{"formula": "potassium silver titanium selenide K2Ag2TiSe4", "sg": "C222, orthorhombic", "xc": "DFT-HSE06", "calculated largest spacing between adjacent energy levels near the Fermi level [eV]": 2.179, "calculated ε(lowest unoccupied) − ε(highest occupied) [eV]": 2.179}
{"formula": "bridgmanite (MgSiO3)", "sg": "Pnma", "measured": "MgSiO3 (enstatite, Pbca): band gap 8.8 eV (300 K, normal-incidence specular reflectance)", "xc": "WC", "calculated largest spacing between adjacent energy levels near the Fermi level [eV]": 5.987, "calculated ε(lowest unoccupied) − ε(highest occupied) [eV]": 5.987}
{"formula": "MgIn2GeO6", "sg": "R3, rhombohedral", "xc": "DFT-PBEsol", "calculated largest spacing between adjacent energy levels near the Fermi level [eV]": 2.039, "calculated ε(lowest unoccupied) − ε(highest occupied) [eV]": 2.039}
{"formula": "cadmium indium aluminum oxide Cd3InAlO6", "sg": "R3m, rhombohedral", "case": "neutral interstitial H atom (H_i), 33-atom simulation cell", "xc": "DFT-r2SCAN", "calculated largest spacing between adjacent energy levels near the Fermi level [eV]": 0.655, "calculated ε(lowest unoccupied) − ε(highest occupied) [eV]": 0.000}
{"formula": "Mg3CdZn2O6", "sg": "C222", "xc": "DFT-HSE06", "calculated largest spacing between adjacent energy levels near the Fermi level [eV]": 3.180, "calculated ε(lowest unoccupied) − ε(highest occupied) [eV]": 3.180}
{"formula": "Al8As3Sb5", "sg": "Pm", "case": "neutral As-on-Sb antisite (site 1 of 4), 64-atom cell", "xc": "DFT-HSE06", "calculated largest spacing between adjacent energy levels near the Fermi level [eV]": 1.510, "calculated ε(lowest unoccupied) − ε(highest occupied) [eV]": 1.510}
{"formula": "ramsdellite-type TiO2", "case": "substitutional P impurity at the O site (P_O) (site 1 of 2), 1 out of 16", "measured": "undoped TiO2 (anatase, I41/amd): band gap 3.3 eV", "xc": "DFT-HSE06", "remark": "doubtful", "calculated largest spacing between adjacent energy levels near the Fermi level [eV]": 0.928}
{"formula": "scandium lead hafnium oxide Sc2PbHfO6", "sg": "R3, rhombohedral", "case": "neutral O monovacancy (V_O) (site 2 of 2), 40-atom simulation cell", "xc": "DFT-r2SCAN", "calculated largest spacing between adjacent energy levels near the Fermi level [eV]": 1.750, "calculated ε(lowest unoccupied) − ε(highest occupied) [eV]": 1.492}
{"formula": "copper mercury oxide Cu2HgO4", "sg": "I41/amd, tetragonal", "xc": "r²SCANh", "calculated largest spacing between adjacent energy levels near the Fermi level [eV]": 1.611, "calculated ε(lowest unoccupied) − ε(highest occupied) [eV]": 1.611}
{"formula": "lanthanum gold sulfide LaAuS2", "sg": "Pmma, orthorhombic", "case": "neutral native S interstitial (S_i), 32-atom simulation cell", "xc": "DFT-r2SCAN", "calculated largest spacing between adjacent energy levels near the Fermi level [eV]": 0.466, "calculated ε(lowest unoccupied) − ε(highest occupied) [eV]": 0.466}
{"formula": "Sr2FeAsO6", "sg": "I4/m, tetragonal", "xc": "DFT-HSE06", "remark": "not the ground state", "calculated largest spacing between adjacent energy levels near the Fermi level [eV]": 2.775, "calculated ε(lowest unoccupied) − ε(highest occupied) [eV]": 2.775, "largest on-site spin moment [μB]": 4.156}
{"formula": "Pb2SeTe", "sg": "P2/m, monoclinic", "case": "substitutional I impurity at the Se site (I_Se) (site 2 of 2), 1 out of 6", "measured": "undoped PbSe0.5Te0.5 (alloy, Fm-3m): band gap 0.3 eV (300 K, optical gap)", "xc": "DFT-HSE06", "remark": "doubtful: the cells may differ in a second way, such as a distortion that only some of them made, so their differences needn't come from the stated change", "calculated largest spacing between adjacent energy levels near the Fermi level [eV]": 0.818}